Calculated properties

Compound & Symmetry & System & Method & Remark & Result & experiment \\
\hline
monoclinic K$_2$TlCeCl$_6$ & P2$_1$/c, no. 14 & - & hybrid DFT (HSE06) & - & calculated energy gap 4.79 eV & - \\
YAsOSe2 & P4/nmm & holes & r2SCAN + spin-orbit coupling & The undoped crystal's own electrons and holes change the coefficient by 10 μV/K or more up to 10¹⁸ per cm³ at 300 K, up to 10¹⁹ at 600 K and up to 10²⁰ at 900 K, and the second set's often at heavier doping and lower temperature too. Those values, of which some even have their sign reversed, hang on the gap, and on giving electrons and holes the same relaxation time. r2SCAN usually makes a gap too narrow & absolute Seebeck coefficient S(T = 900 K) at doping level N = 1e+18 cm⁻³ -55 μV/K; absolute Seebeck coefficient S(T = 900 K) at doping level N = 1e+19 cm⁻³ -34 μV/K; absolute Seebeck coefficient S(T = 900 K) at doping level N = 1e+20 cm⁻³ 94 μV/K; absolute Seebeck coefficient S(T = 900 K) at doping level N = 1e+21 cm⁻³ 128 μV/K & - \\
monoclinic LiZnF$_4$ & P2$_1$/c, no. 14 & - & r2SCAN shifted to the HSE06 gap & - & calculated E$_{onset}$ − E$_g$ 0.19 eV; energy at which direct absorption first reaches 10 per micrometre 1.84 eV; coefficient of direct absorption for 589 nm light 31 per μm; η$_{max}$ of an ideal 0.5 μm thick solar cell (direct transitions only) 23.4 % & - \\
trigonal CaMg$_2$As$_2$ & P-3m1, no. 164 & - & DFT (r2SCAN) & - & volume per atom 23.3 Å^3/atom & volume = 23.26 Å³/atom (diffraction) \\
Cu3AlGa2Te6 & P31m & - & DFT (r2SCAN) & - & unit-cell edge length a 7.384 Å; unit-cell parameter c 7.009 Å; crystallographic density D$_x$ 5.633 g/cm^3; average nearest-neighbor distance ⟨d$_{NN}$⟩ 2.568 Å & - \\
tetragonal YRu$_2$SiP & I4mm, no. 107 & in the unit cell of YFe$_2$SiP & DFT-PBEsol & without LO-TO splitting & highest phonon wavenumber at q = 0 (without LO–TO splitting) 522 cm^-1 & - \\
VRh6Sn & P4/mmm & - & DFT (r2SCAN) & - & V$_{zz}$ at the V nucleus 0.02 ×10²¹ V/m²; V$_{zz}$ at the Sn nucleus 3.49 ×10²¹ V/m²; EFG asymmetry (Sn) 0.00 & - \\
hexagonal tantalum ditelluride (TaTe$_2$) & P6$_3$/mmc, no. 194 & - & r2SCAN+rVV10 & - & net magnetic moment of the monolayer 0.88 μB per formula unit; single-layer thickness (outermost atoms, center to center) 3.65 Å; lattice strain on going from bulk to free-standing monolayer -0.2 %; basal spacing of the crystal 7.01 Å; nearest atom-pair distance across the interlayer gap 4.00 Å & - \\
MnSnSb & Fmmm & (111) surface, ending in Sb over Mn & DFT (r2SCAN) & - & work function Φ 4.50 eV & - \\
tetragonal TiZnGa$_2$ & P4/mmm, no. 123 & - & r2SCAN+rVV10 & - & formation enthalpy -0.43 eV/atom & - \\
hexagonal LaNi$_2$Al$_3$ & P6/mmm, no. 191 & - & DFT-PBEsol & - & min. optical phonon freq. at Γ (imag. as negative) 115.8 cm^-1; phonon-limited in-plane resistivity ρ$_{ab}$ at 300 K 31.78 micro-ohm cm; c-axis resistivity due to electron-phonon scattering at 300 K 20.31 micro-ohm cm; total EPC strength λ 0.580; electronic MFP λ$_e$ (T = 300 K) 5.150 nm & - \\
rhombohedral Rb$_4$BeAs$_2$ & R-3m, no. 166 & - & hybrid DFT (HSE06) & - & calculated minimum direct energy gap 1.57 eV; calculated band gap including spin-orbit coupling 1.44 eV & - \\
orthorhombic Rb$_2$LiAsO$_4$ & Cmc2$_1$, no. 36 & 300 K & DFT (r2SCAN) & - & 100 × F$_{cubic}$/F$_{harmonic}$ at classical thermal displacements 19; Γ$_{4ph}$ as a percentage of Γ$_{total}$ for heat-carrying phonons 23; 100 × κ$_C$/(κ$_P$ + κ$_C$) 28 & - \\
Hf3ZrO8 & P1 & interstitial Zr & r2SCAN with HSE06 band edges & further charges may be stable & transition level (3+/4+) below E$_c$ 2.31 eV; triple donor level (2+/3+) above E$_v$ 3.63 eV; triple donor level (2+/3+) below E$_c$ 2.15 eV; double donor level (+/2+) above E$_v$ 3.70 eV; double donor level (+/2+) below E$_c$ 2.08 eV & - \\
hexagonal BaY & P-6m2, no. 187 & - & DFT-PBEsol & - & basal-plane resistivity scaling figure of merit (ρ$_{0λ}$) 14.51 10⁻¹⁶ Ω m²; ρλ product along [001] 16.77 10⁻¹⁶ Ω m² & - \\
Y3Ir2Ag & P4/mmm & - & DFT (r2SCAN) & - & ε$_2$ at 3 eV excluding the intraband (Drude) term 8.0; ε$_2$ at 5 eV excluding the intraband (Drude) term 11 & - \\
Fr2KMn2F7 & I4/mmm & - & hybrid DFT (HSE06) & - & calculated minimum direct energy gap 4.73 eV; calculated band gap including spin-orbit coupling 4.70 eV & - \\
EuIO$_4$P$_2$ & P4/mmm & - & DFT (r2SCAN) & - & min. optical phonon freq. at Γ (imag. as negative) -508.6 cm^-1 & - \\
rhombohedral LaAlO3 & R-3c & - & an optimally tuned hybrid with spin-orbit coupling & - & calculated energy gap 6.09 eV & band gap = 5.6 eV (perovskite) \\
Sc5Ga2Te & I4/mcm & - & DFT (r2SCAN) & - & J$_s$ 0.21 T; P(E$_F$) 71 % & - \\
trigonal PdAuNiSn & P3m1, no. 156 & - & DFT (LDA) & - & formation enthalpy -0.07 eV/atom & - \\
trigonal TaTi$_4$S$_6$Se$_4$ & P3m1, no. 156 & - & hybrid DFT (HSE06) & - & calculated energy gap 0.00 eV & - \\
triclinic Sr$_2$P$_4$O$_{12}$·6H$_2$O & P-1, no. 2 & (001) surface, H-terminated, with O, H, H and O beneath & DFT (r2SCAN) & - & mean of the two principal surface stresses (tension positive) 0.5 N/m & - \\
beta-platinum dioxide & Pnnm, no. 58 & (100) surface, O-terminated, with Pt beneath, from the bulk band edges & DFT (r2SCAN) & - & E$_{vac}$ − E$_{VBM}$ 7.54 eV & - \\
rhombohedral Sc$_4$ZrN$_2$ & R3m, no. 160 & - & DFT (r2SCAN) & the magnetic order is undecided & largest atomic magnetic moment 0.42 μ_B; J$_s$ 0.00 T; Fermi-level spin polarization magnitude 0.00 %; energetic preference for ferromagnetism over the lowest-lying alternative ordering -6 meV per magnetic atom & - \\
RbLaO$_2$(0001) (R-3m)/CuGaS$_2$(101) (I-42d) & - & - & r2SCAN+rVV10 & - & work of separation W$_{sep}$ 0.210 J/m2; minimum distance across the interface d$_{min}$ 3.23 Å; dipole-induced potential shift at the interface -2.38 eV & - \\
triclinic Na$_2$CaS$_3$ & P-1, no. 2 & - & DFT (r2SCAN) & - & S–S nearest-neighbor distance 2.14 Å; nearest-neighbour bond length d(Na–S) 2.73 Å; nearest-neighbour bond length d(Ca–S) 2.75 Å & - \\
orthorhombic TiNb$_2$Ir & Ama2, no. 40 & - & DFT (r2SCAN) & - & D(E$_F$) with spin-orbit interaction 0.71 per eV per atom; E$_{coh}$ (SOC) 6.50 eV/atom & - \\
monoclinic BaMn$_2$O$_4$ & P2$_1$/m, no. 11 & 600 K & r2SCAN+U & - & 100 × F$_{cubic}$/F$_{harmonic}$ at classical thermal displacements 22; Γ$_{4ph}$ as a percentage of Γ$_{total}$ for heat-carrying phonons 17; 100 × κ$_C$/(κ$_P$ + κ$_C$) 19 & - \\
orthorhombic lithium zinc phosphate (LiZnPO$_4$) & Pna2$_1$, no. 33 & - & DFT (r2SCAN) & signs depend on the cell's orientation & SHG coefficient d$_{32}$ 0.72 pm/V; SHG coefficient d$_{31}$ -0.63 pm/V; SHG coefficient d$_{33}$ -0.03 pm/V & - \\
Mn2Ge3O8 & C2/m & - & Boltzmann equation in r2SCAN+U & - & κ$_C$/(κ$_P$ + κ$_C$) at T = 300 K (r2SCAN+U phonon BTE) 3.78 %; mean fractional linewidth ⟨Γ/ω⟩ at T = 300 K from the r2SCAN+U phonon Boltzmann equation 1.74 % & - \\
orthorhombic cadmium titanate (CdTiO$_3$) & Pmc2$_1$, no. 26 & - & DFT (r2SCAN) & - & average Bader volume of Cd 13.4 Å3; average Bader volume of Ti 6.8 Å3; average Bader volume of O 11.6 Å3 & - \\